DFT results

Crystal & Symmetry & System & lab value & Method & Remark & Result \\
\hline
PuOCl & R-3m, no. 166 & - & - & r²SCAN+rVV10 & - & Pu–O nearest-neighbor distance 2.34 angstrom; Pu–Cl nearest-neighbor distance 2.86 angstrom \\
Fe7Ir & Im-3m, no. 229 & - & - & derived from the RPA on formation and cohesion (on r²SCAN's orbitals) & - & heat released on formation per unit weight in the random phase approximation 0.187 kJ/g \\
Ta2CrCo3 & R-3m, no. 166 & - & - & r2SCAN meta-GGA & - & density of states at the Fermi level 0.82 per eV per atom \\
Rb2Fe2O(AsO4)2 & Pnma, no. 62 & - & - & r²SCAN+U & - & maximum spin moment within an atomic sphere 3.94 μ_B; average spin splitting in the highest 1 eV of occupied states 0.001 eV; average spin splitting within 1 eV above the conduction band minimum 0.00 eV; total energy of the lowest non-AM ordering minus that of the lowest AM ordering 0.0 meV per magnetic atom \\
LaScPt2Ga & I-4m2, no. 119 & - & - & r2SCAN meta-GGA & - & imaginary part of the interband dielectric function at 0.5 eV 60; imaginary part of the interband dielectric function at 0.75 eV 44; imaginary part of the interband dielectric function at 1 eV 51; imaginary part of the interband dielectric function at 1.25 eV 22; imaginary part of the interband dielectric function at 1.5 eV 19; imaginary part of the interband dielectric function at 2 eV 14 \\
Ba2CuAu3Ge4 & P-4m2 & - & - & r2SCAN meta-GGA & - & optical absorption per unit volume of a small spherical particle in water between 400 and 700 nm 22 μm²/μm³; optical absorption per unit volume of a small spherical particle in water between 700 and 1350 nm 6.9 μm²/μm³ \\
Li2CuCo2O6 & C2/m, no. 12 & - & - & r²SCAN+U & - & electron effective mass 12.00 m0 \\
VRh8Ga2 & C2/m & - & - & r2SCAN meta-GGA & - & imaginary part of the interband dielectric function at 0.5 eV 141; imaginary part of the interband dielectric function at 0.75 eV 114; imaginary part of the interband dielectric function at 1 eV 83; imaginary part of the interband dielectric function at 1.25 eV 72; imaginary part of the interband dielectric function at 1.5 eV 61; imaginary part of the interband dielectric function at 2 eV 39 \\
Mn3O(PO4)3 & P2_1/m, no. 11 & - & - & r²SCAN+U & - & calculated insulating-spin bandgap 2.00 eV \\
Ru5GaGe4 & P4/mmm & - & - & r2SCAN meta-GGA & - & imaginary part of the interband dielectric function at 0.5 eV 34; imaginary part of the interband dielectric function at 0.75 eV 22; imaginary part of the interband dielectric function at 1 eV 13; imaginary part of the interband dielectric function at 1.25 eV 9.4; imaginary part of the interband dielectric function at 1.5 eV 9.7; imaginary part of the interband dielectric function at 2 eV 13 \\
K2Ni(NO3)4 & Cc, no. 9 & - & - & r²SCAN+U shifted to the HSE06 gap & - & refractive index at 589 nm in a direction 30° from the a axis 1.58; n (λ = 589 nm, E at 22° to c) 1.63; refractive index for 589 nm light polarised parallel to the b-axis 1.63 \\
CsCrGeTe3 & P2_1/m, no. 11 & - & - & r²SCAN+rVV10 & - & ΔEf -0.60 eV atom⁻¹ \\
SrZnBiH & P3m1, no. 156 & - & - & r²SCAN shifted to the HSE06 gap + SOC & - & calculated absorption onset energy minus bandgap 0.00 eV; optical absorption edge at 10 μm⁻¹ (direct transitions only) 1.65 eV; direct contribution to the absorption coefficient at 589 nm 13 per μm; ideal solar cell efficiency for a 0.5 μm thick absorber with direct absorption only 16.6 % \\
CuRh(SO4)2 & C2/m, no. 12 & - & - & r2SCAN meta-GGA & - & net magnetic moment μ 0.00 Bohr magnetons per atom \\
Ca6Bi3As & P2_1/c, no. 14 & - & - & r²SCAN+rVV10 shifted to the HSE06 gap & - & calculated absorption onset energy minus bandgap 0.24 eV; optical absorption edge at 10 μm⁻¹ (direct transitions only) 1.79 eV; direct contribution to the absorption coefficient at 589 nm 23 per μm; ideal solar cell efficiency for a 0.5 μm thick absorber with direct absorption only 26.0 % \\
I-42d ZnCN2(100) on R-3m RbSmO2(10-11) & - & - & - & r²SCAN+rVV10 with HSE06 band edges & 4f levels left out & valence band offset ΔEv (positive if lower in RbSmO2) 0.0621 eV; conduction band offset ΔEc (positive if lower in RbSmO2) 0.0974 eV \\
CrMoO4 & I4_1md, no. 109 & - & - & r²SCAN+U & - & net magnetic moment μ 0.67 Bohr magnetons per atom \\
BaCuTeF & P4/nmm, no. 129 & - & band gap 2.3 eV & HSE06 hybrid DFT & - & calculated Eg^dir 2.01 eV; theoretical density 6.20 g/cm3; E_compound − E_competing phases -24 meV atom⁻¹ \\
SrY2O4 & Fd-3m & at 600 K & - & r2SCAN meta-GGA & - & frequency below which phonons contribute 50% of κL in 100 nm grains 72 cm⁻¹; frequency below which phonons contribute 90% of κL in 100 nm grains 182 cm⁻¹ \\
B19 TiPt & Pmma & (101) surface, ending in Ti over Pt & - & r2SCAN meta-GGA & - & shift of the outer Ti atoms toward the vacuum, relative to the slab midplane -0.32 angstrom \\
Ag2GaBO4 & I-4 & at 300 K & - & r2SCAN meta-GGA & - & third-order anharmonic force in classically sampled thermal configurations as a percent of the harmonic force 16; 4ph percentage of the scattering rate of heat-carrying modes 32; coherences' conductivity κC as a percentage of total lattice thermal conductivity 20 \\
YNi4Ag & F-43m, no. 216 & - & - & r2SCAN meta-GGA & - & imaginary part of the interband dielectric function at 0.5 eV 83; imaginary part of the interband dielectric function at 0.75 eV 54; imaginary part of the interband dielectric function at 1 eV 48; imaginary part of the interband dielectric function at 1.25 eV 37; imaginary part of the interband dielectric function at 1.5 eV 34; imaginary part of the interband dielectric function at 2 eV 22 \\
CsZn2HP2O8 & Cmce, no. 64 & hole carriers & - & HSE06 + SOC & The holes are so heavy that they may hop rather than move in bands, which the calculation assumes & Seebeck coefficient at 900 K and a carrier concentration of 1e+18 cm⁻³ 833 uV/K; Seebeck coefficient at 900 K and a carrier concentration of 1e+19 cm⁻³ 635 uV/K; Seebeck coefficient at 900 K and a carrier concentration of 1e+20 cm⁻³ 436 uV/K; Seebeck coefficient at 900 K and a carrier concentration of 1e+21 cm⁻³ 237 uV/K \\
Mg2Rh5InSi2 & P4/mbm, no. 127 & - & - & r2SCAN meta-GGA & - & Rh–Si nearest-neighbor distance 2.32 angstrom; Mg–Si nearest-neighbor distance 2.72 angstrom; Rh–In nearest-neighbor distance 2.72 angstrom \\
Sc2Mo & P4/nmm, no. 129 & - & - & r2SCAN meta-GGA & - & imaginary part of the interband dielectric function at 3 eV 14; imaginary part of the interband dielectric function at 5 eV 7.8 \\
La2Rh2Cd & P4/mbm, no. 127 & - & - & r2SCAN meta-GGA & - & worst-axis ρ0λ 28.2 ×10⁻¹⁶ Ω m² \\
LiEu3O4 & Pnma & - & - & r2SCAN meta-GGA & - & magnetization 2.05 T; spin polarization at the Fermi level 100 % \\
Ni(OH)Cl & R3m & - & - & r²SCAN+U+rVV10 & - & m* of holes parallel to the (001) plane 1.5 m0 \\
Li7TaO6 & R3 & - & - & r2SCAN meta-GGA & - & E_coh (SOC) 4.92 eV atom⁻¹ \\
L10 AgAu & - & - & - & PBEsol + SOC & - & ρ(300 K) 2.6 μΩ-cm \\
KGeAs & R3m, no. 160 & - & - & SG4 & - & min. optical phonon freq. at Γ (imag. as negative) 91.13 cm⁻¹ \\
hexagonal Ga2S3 & P61 & Ga vacancy, site 6a at 0.01 0.33 0 & - & r²SCAN with HSE06 band edges & further charges may be stable & unpaired-spin count for q = +2 1; unpaired-spin count for q = +1 0.00; unpaired-spin count for q = -1 0.00; unpaired-spin count for q = -2 1; unpaired-spin count for q = -3 0.00 \\